crystal; symmetry; case; method; remark; γel [mJ/(mol K²)]; lab value
Ba3Nb2SnO9; #164; -; PBEsol+DMFT; -; 23.54; -
ZrCo2P2; I4/mmm; -; PBEsol+DMFT; -; 18.380; -
Ru8Co; I4/mmm; -; PBEsol+DMFT; -; 81.522; -
Ti3Ni; P4/mmm; -; PBEsol+DMFT; -; 12.072; -
HfZrMoIr; #216; -; PBEsol+DMFT; -; 12.260; -
Y3RuSn3Ge2; P-62m; -; PBEsol+DMFT; -; 11.466; -
TiRu2Ni; #123; lattice parameters set to WRu2Ni values; PBEsol+DMFT; -; 12.440; -
A15 Ti3Ir; Pm-3n; +0.75% uniaxial strain along [110]; PBEsol+DMFT; -; 13.680; Ti3Ir (Pm-3n): Sommerfeld coefficient = 22.48 mJ/(mol K²) (from the heat capacity, on a polycrystal)
CoCu3; P-6m2; (11-20) surface, 3.7 Å film; PBEsol+DMFT; -; 83.08; -
PdNi2Al; #123; at a pressure of 7.5 GPa; PBEsol+DMFT; -; 19.948; -
MnGa4; #229; +2% (110) biaxial strain; PBEsol+DMFT; not the ground state; 18.540; MnGa4 (Im-3m): Sommerfeld coefficient = 9.15 mJ/(mol K²) (at low temperatures, by relaxation calorimetry, on several crystals glued together)
TiAlN2; R-3m; -; PBEsol+DMFT; -; 3.800; -
MnCo (100) surface; #51; 7.8 Å thick; PBEsol+DMFT; -; 13.194; -
Ir5Co4 (110) surface; #139; 11.0 Å thick; PBEsol+DMFT; not the ground state; 68.382; -
Pb2TiNbO6; #123; +2% biaxial strain parallel to (001), zero out-of-plane strain; PBEsol+DMFT; -; 8.93; -
YRhPdIn; F-43m; -; PBEsol+DMFT; -; 6.936; -
Co8Ga; #139; -; PBEsol+DMFT; -; 126.09; -
Nd2Co2Al; #71; at a pressure of 5 GPa; PBEsol+DMFT; -; 10.395; -
CuBeSe2; #122; -; PBEsol+DMFT; -; 7.096; -
Cu3Co4Si; #139; -; PBEsol+DMFT; -; 75.856; -
MgMoCu2; #123; -; PBEsol+DMFT; -; 4.260; -
MoAlO2; #166; -; PBEsol+DMFT; -; 3.240; -
C15 NbCo2; #227; -; PBEsol+DMFT; -; 13.818; Sommerfeld coefficient = 18.9 mJ/(mol K²) (MgCu2 type)
MoVTe4; #187; ε_[1-100] = -4.5%, uniaxial; PBEsol+DMFT; -; 19.242; -
Co2Pt8ZnCd; I4/mmm; -; PBEsol+DMFT; -; 187.9; -
VNiSi; #62; -; PBEsol+DMFT; -; 7.935; -
V4N2PAs; P-6m2; -; PBEsol+DMFT; -; 17.656; -
NiPtCuAl3; #25; -; PBEsol+DMFT; -; 8.448; -
Co3Ni; P-6m2; -; PBEsol+DMFT; -; 59.56; -
YV2Al4; #139; lattice parameters set to YTi2Al4 values; PBEsol+DMFT; -; 15.043; -
NiIn2; #225; +2% biaxial strain parallel to (001), zero out-of-plane strain; PBEsol+DMFT; -; 3.738; -
Ti4PtZn; Cmmm; on the lattice of Hf4PtZn; PBEsol+DMFT; -; 19.350; -